## KYNi4Ge4 (P4/mmm)
r2SCAN meta-GGA results
atomic volume: 17 Å³/atom

## Ta3VC4 (Cmmm)
SevenNet-l3i5 (machine-learned potential) results
formation energy from the elements: -0.6 eV/atom

## NaCl-type SrSe
GGA-PBEsol results
total (electronic + ionic) dielectric constant: 11
measured: static permittivity 8.5

## TaNbN (P3m1)
PET-OMAD-S (machine-learned potential) results
Voigt–Reuss–Hill shear modulus: 89.40 GPa
VRH Young's modulus: 239.2 GPa
elastic stiffness c11: 380.5 GPa
elastic stiffness c12: 151.3 GPa
elastic stiffness c13: 188.2 GPa
elastic stiffness c33: 396.1 GPa

## CdCr2S4 thiospinel
GGA-PBE results
formation energy from the elements: -0.7 eV/atom

## V3Ru2Ir4Ga3 (Imm2)
r2SCAN meta-GGA results
theoretical density: 13.42 g/cm3
E_compound − E_competing phases: 56 meV per atom
cohesion energy: 5.80 eV/atom
DOS(E_F): 0.16 per eV per atom

## Sr2NiFeO6 (Fm-3m), transition: Curie
PBE force theorem results
Curie–Weiss temperature from the magnetic force theorem: 332 K
energy width of the spin-wave dispersion within the force-theorem approach: 46 meV
magnon stiffness calculated with the force theorem: 155 meV Å²

## LiSrPo3 (P4/nmm)
r2SCAN+rVV10 results
atomic volume: 34 Å³/atom